First-principles data

formula & symmetry & case & functional & remark & result & lab value \\
\hline
AlSc$_3$Si$_2$ & Immm & - & r²SCAN & - & net magnetization 0.00 μB/atom & - \\
Y3AgGa & Cmcm & - & r²SCAN & - & unscreened plasma frequency 1.80 eV; Fermi velocity v$_F$ (rms) 2.27 ×10⁵ m/s; product of electrical resistivity ρ and carrier mean free path λ 39.3 ×10⁻¹⁶ Ω m²; minimum plasma frequency 1.24 eV; maximum plasma energy ħω_p 2.03 eV; ρλ along the most favorable axis 31.4 ×10⁻¹⁶ Ω m² & - \\
AuScS2 & R-3m & at 600 K & r²SCAN & - & phonon thermal conductivity along the a axis 3.1 W/m-K; lattice thermal conductivity along the b axis 3.1 W/m-K; κ$_{lat}$ (c axis) 4.3 W/m-K & - \\
amorphous 57SnO$_2$-26ZnO-17GeO$_2$ (mol%) & - & - & r²SCAN & a learned potential made the glass & DC dielectric constant 13.397 & - \\
SmTaO4 & C2/c & - & r²SCAN & - & Pugh's ratio B/G 2.16; longitudinal speed of sound 5.46 km s⁻¹; transverse wave speed c$_T$ 2.92 km s⁻¹; mean acoustic wave velocity 3.26 km s⁻¹; Debye temperature 415 K; minimum lattice thermal conductivity κ$_{min}$ 1.1 W/m-K & - \\
InGe$_2$Te$_3$ & Immm & - & r²SCAN & - & cell parameter a 4.287 Å; b-axis lattice constant 6.011 Å; lattice constant c 12.99 Å; density 6.379 g/cc; average distance from each atom to its closest neighbor 2.979 Å; distance from germanium to the closest atom in its first coordination shell 2.966 Å & - \\
MoSc$_6$O$_{12}$ & R$\bar{3}$ & - & r2SCAN, harmonic & - & highest r2SCAN phonon frequency 808 cm⁻¹; min. cell-doubling phonon freq. (r2SCAN, imaginary as negative) 68 cm⁻¹; ω$_{upper}$/ω$_{lower}$ of the lowest phonon gap (r2SCAN, 1 if none) 1.04; volumetric heat capacity at 298 K in the harmonic approximation (r2SCAN) 2.761 MJ/(m³·K) & - \\
UMnCsS$_3$ & Cmcm & - & r2SCAN+rVV10 & - & Mn NQCC (absolute value) 40.6 MHz; highest Mn NQR frequency 12.1 MHz & - \\
CsB$_3$O$_5$ & P2$_1$2$_1$2$_1$ & structure relaxed at the r²SCAN level & G0W0@HSE06 & - & calculated energy gap 9.25 eV & optical gap 7.42 eV (absorption edge) \\
InNi$_4$U & F$\bar{4}$3m & - & r²SCAN & - & ε′(633 nm) 4.7; imaginary permittivity ε″ at 633 nm 20 & - \\
Co$_3$CaSr$_2$Si$_6$ & C2/m & - & optB86b-vdW & doubtful: it includes the strain energy of another functional's geometry & formation energy from the elements -0.50 eV/atom & - \\
AlGa$_2$AsTe$_3$ & Cm & holes & r2SCAN+SOC & The undoped crystal's own electrons and holes change the coefficient by 10 μV/K or more up to 10¹⁹ per cm³ at 600 K and up to 10¹⁹ at 900 K, and the second set's often at heavier doping and lower temperature too. Those values, of which some even have their sign reversed, hang on the gap, and on giving electrons and holes the same relaxation time. r2SCAN usually makes a gap too narrow. HSE06 gives these bands a gap of 0.75 eV & maximum S²σ/τ at room temperature 8.8 ×10¹⁰ W/(m K² s); maximum S²σ/τ at 600 K 20 ×10¹⁰ W/(m K² s); maximum S²σ/τ at 900 K 28 ×10¹⁰ W/(m K² s) & - \\
Ta2VAu2 & I4/mmm & - & r²SCAN & metallic, and in good metals electrons carry most of the heat & Pugh's ratio B/G 3.75; longitudinal speed of sound 4.17 km s⁻¹; transverse wave speed c$_T$ 1.85 km s⁻¹; mean acoustic wave velocity 2.08 km s⁻¹; Debye temperature 243 K; minimum lattice thermal conductivity κ$_{min}$ 0.67 W/m-K & - \\
Zr$_4$RbN$_5$(0001) surface & R$\bar{3}$m & - & r2SCAN+rVV10 & - & electron work function 2.51 eV & - \\
CsCeThTe6 & Amm2 & - & r2SCAN+rVV10 & - & magnetization 0.017 T; P(E$_F$) 75 % & - \\
ordered W$_{0.5}$Mo$_{0.5}$SeS & P3m1 & - & r2SCAN+rVV10 & - & energy above the hull (EAH) 29 meV per atom; atomisation energy per atom 5.13 eV/atom; density 7.19 g/cc; formation energy E$_f$ calculated with spin–orbit coupling (SOC) -0.793 eV/atom & - \\
Au$_3$Pt$_2$La & P6/mmm & - & r²SCAN & - & La 5d orbital occupancy per atom 1.9; lanthanum 5d band centre (filled states only, Fermi level at zero) -3.43 eV; La 4f orbital occupancy per atom 0.2; lanthanum 4f band centre (filled states only, Fermi level at zero) -2.37 eV; Pt 5d orbital occupancy per atom 9.1; platinum 5d band centre (filled states only, Fermi level at zero) -2.83 eV & - \\
Rb$_3$P$_{11}$ & Pbcn & - & r2SCAN+rVV10 shifted to the HSE06 gap & - & refractive index in the long-wavelength limit 2.36; ion-clamped dielectric constant 5.55; index of refraction at 589 nm 2.53; static electronic birefringence 0.150; birefringence at 589 nm 0.188; direct optical absorption onset E$_{onset}$ at 1 μm⁻¹ 2.76 eV & - \\
Pb3SnTe4 & Pm-3m & - & HSE & - & ion-clamped dielectric constant 26.6; refr. index 5.15; birefringence Δn 0.000; reflectivity below the band gap 0.456; electronic polarizability 57.4 Å³ per formula unit & Sn0.25Pb0.75Te (alloy, Fm-3m): electronic permittivity 38 (film, 300 K, infrared reflectivity) \\
SrZrTiO5 & C2/c & - & derived from HSE06, and from the study of self-trapping (r2SCAN, with the carrier's self-interaction removed), with any spin-orbit correction & - & calculated bandgap with any SOC correction, minus the depth of the electron polaron level 3.41 eV & - \\
VRhO$_4$ & Pnc2 & - & r²SCAN & - & volume 10.0 Å3/atom & - \\
Cd2SnSiAs4 & I-4 & - & r2SCAN+rVV10 shifted to the HSE06 gap & - & refractive index in the long-wavelength limit 3.42; ion-clamped dielectric constant 11.7; index of refraction at 589 nm 4.35; static electronic birefringence 0.018; birefringence at 589 nm 0.101; direct optical absorption onset E$_{onset}$ at 1 μm⁻¹ 1.04 eV & - \\
ScPd3Au2 & Cmmm & - & r²SCAN & - & interband contribution to ε$_2$ at 0.5 eV 26; interband contribution to ε$_2$ at 0.75 eV 23; interband contribution to ε$_2$ at 1 eV 18; interband contribution to ε$_2$ at 1.25 eV 24; interband contribution to ε$_2$ at 1.5 eV 21; interband contribution to ε$_2$ at 2 eV 20 & - \\
Ga$_2$MgSiAs$_4$ & I$\bar{4}$2m & absolute temperature 300 K & r²SCAN & - & median mean free path Λ of thermal energy carriers 230 nm; median heat-carrier speed 2.6 km s⁻¹; median lifetime of heat-carrying phonons 86 ps & - \\